First-principles data

When GaScGe2O7 in C2 is calculated with SevenNet-l3i5 (machine-learned potential), the shear modulus (Hill average) is 50.20 GPa, the Young's modulus (Hill average) is 134.3 GPa, the Poisson's ratio (Hill average) is 0.338, the longitudinal speed of sound in a polycrystal is 6.663 km/s, the transverse speed of sound in a polycrystal is 3.297 km/s and the elastic Debye temperature is 479.2 K. When rhombohedral NiAu₂In₄ in R3̄m, No. 166 is calculated with PET-OMat-S (machine-learned potential), the shear modulus (Hill average) is 14.70 GPa, the Young's modulus (Hill average) is 40.93 GPa, the elastic constant C11 is 75.37 GPa, the elastic constant C12 is 58.46 GPa, the elastic constant C13 is 52.48 GPa and the elastic constant C33 is 93.80 GPa. When Y3Hg4Al2 in C2/m is calculated with PET-OMat-S (machine-learned potential), the shear modulus (Hill average) is 38.39 GPa, the Young's modulus (Hill average) is 96.85 GPa, the Poisson's ratio (Hill average) is 0.261, the longitudinal speed of sound in a polycrystal is 3.658 km/s, the transverse speed of sound in a polycrystal is 2.080 km/s and the elastic Debye temperature is 240.8 K. When TaCuAl in Imma is calculated with PBEsol, the shear modulus (Hill average) is 115.3 GPa, the Young's modulus (Hill average) is 286.0 GPa, the Poisson's ratio (Hill average) is 0.241, the longitudinal speed of sound in a polycrystal is 5.638 km/s, the transverse speed of sound in a polycrystal is 3.295 km/s and the elastic Debye temperature is 449.7 K. When monoclinic magnesium germanium nitride (MgGeN₂) in Cm, No. 8 is calculated with SevenNet-l3i5+D3(BJ) (machine-learned potential), the shear modulus (Hill average) is 76.66 GPa, the Young's modulus (Hill average) is 196.9 GPa, the Poisson's ratio (Hill average) is 0.284, the longitudinal speed of sound in a polycrystal is 7.621 km/s, the transverse speed of sound in a polycrystal is 4.183 km/s and the elastic Debye temperature is 609.1 K. We ran SevenNet-0 (machine-learned potential) on orthorhombic InCu₂Bi in Pmmn, No. 59 and found that its shear modulus (Hill average) is 14.89 GPa, its Young's modulus (Hill average) is 41.72 GPa, its Poisson's ratio (Hill average) is 0.401, its longitudinal speed of sound in a polycrystal is 3.152 km/s, its transverse speed of sound in a polycrystal is 1.282 km/s and its elastic Debye temperature is 157.5 K. When In5PAs4 in I-4m2 is calculated with LDA, the shear modulus (Hill average) is 28.92 GPa, the Young's modulus (Hill average) is 75.01 GPa, the elastic constant C11 is 106.3 GPa, the elastic constant C12 is 29.54 GPa, the elastic constant C13 is 48.86 GPa and the elastic constant C33 is 86.28 GPa. When orthorhombic CuPd₅AuSn in Amm2, No. 38 is calculated with PET-MAD-S 1.6 (machine-learned potential), the shear modulus (Hill average) is 41.00 GPa, the Young's modulus (Hill average) is 112.8 GPa, the highest zone-centre vibration of the computed cell is 202.8 cm⁻¹, the energy of mixing from Cu6AuSn and Pd6AuSn in the P-6m2 structure is -32.47 meV/atom, the Poisson's ratio (Hill average) is 0.375 and the longitudinal speed of sound in a polycrystal is 4.110 km/s. We ran PET-MAD-S 1.6 (machine-learned potential) on Cu2ZnGeSeS2Te in Cm and found that its shear modulus (Hill average) is 29.17 GPa, its Young's modulus (Hill average) is 76.24 GPa, its highest zone-centre vibration of the computed cell is 306.9 cm⁻¹, its energy of mixing from Cu2ZnGeS3Te and Cu2ZnGeSe3Te in the Cm structure is 7.686 meV/atom, its Poisson's ratio (Hill average) is 0.307 and its longitudinal speed of sound in a polycrystal is 4.486 km/s. We ran SevenNet-l3i5 (machine-learned potential) on Mn4GaTl in Cmmm (remark: doubtful: it relaxed to a cell whose proportions differ from the given one's by over 8%) and found that its shear modulus (Hill average) is 39.98 GPa, its Young's modulus (Hill average) is 107.0 GPa, its Poisson's ratio (Hill average) is 0.338, its longitudinal speed of sound in a polycrystal is 4.093 km/s, its transverse speed of sound in a polycrystal is 2.025 km/s and its elastic Debye temperature is 280.6 K. When monoclinic CoPtPd₆Si₈ in Pm, No. 6 is calculated with MACE-MPA-0 (machine-learned potential), the shear modulus (Hill average) is 64.37 GPa, the Young's modulus (Hill average) is 169.9 GPa, the Poisson's ratio (Hill average) is 0.320, the longitudinal speed of sound in a polycrystal is 5.492 km/s, the transverse speed of sound in a polycrystal is 2.826 km/s and the elastic Debye temperature is 387.4 K. We ran SevenNet-0 (machine-learned potential) on cubic VCr₇ in Pm3̄, No. 200 and found that its shear modulus (Hill average) is 59.96 GPa, its Young's modulus (Hill average) is 165.9 GPa, its highest zone-centre vibration of the computed cell is 298.3 cm⁻¹, its energy of mixing from Cr and V in the Pm-3n structure is -55.46 meV/atom, its Poisson's ratio (Hill average) is 0.384 and its longitudinal speed of sound in a polycrystal is 6.654 km/s. We ran PBEsol on cubic WPt₇ in Fm3̄m, No. 225 and found that its shear modulus (Hill average) is 88.08 GPa, its Young's modulus (Hill average) is 240.8 GPa, its elastic constant C11 is 388.1 GPa, its elastic constant C12 is 257.6 GPa, its elastic constant C44 is 107.7 GPa and its Poisson's ratio (Hill average) is 0.367. We ran HSE06 on cubic trititanium aluminide (Ti₃Al) in Pm3̄n, No. 223 and found that its shear modulus (Hill average) is 51.76 GPa, its Young's modulus (Hill average) is 135.5 GPa, its elastic constant C11 is 180.9 GPa, its elastic constant C12 is 86.49 GPa, its elastic constant C44 is 55.06 GPa and its Poisson's ratio (Hill average) is 0.309. Experimentally, Ti3Al (P63/mmc) has a shear modulus of 59 GPa and a Poisson's ratio of 0.31 (polycrystal, 298 K). Experimentally, Ti3Al (α2, P63/mmc) has a Young's modulus of 145 GPa. We ran PET-MAD-S 1.6 (machine-learned potential) on tetragonal HfTiC in P4/nmm, No. 129 and found that its shear modulus (Hill average) is 118.3 GPa, its Young's modulus (Hill average) is 291.2 GPa, its elastic constant C11 is 308.0 GPa, its elastic constant C12 is 123.7 GPa, its elastic constant C13 is 97.25 GPa and its elastic constant C33 is 368.1 GPa. When orthorhombic PtSiS in Pca2₁, No. 29 is calculated with PET-OMAD-S (machine-learned potential), the shear modulus (Hill average) is 83.86 GPa, the Young's modulus (Hill average) is 213.0 GPa, the Poisson's ratio (Hill average) is 0.270, the longitudinal speed of sound in a polycrystal is 5.486 km/s, the transverse speed of sound in a polycrystal is 3.079 km/s and the elastic Debye temperature is 405.1 K.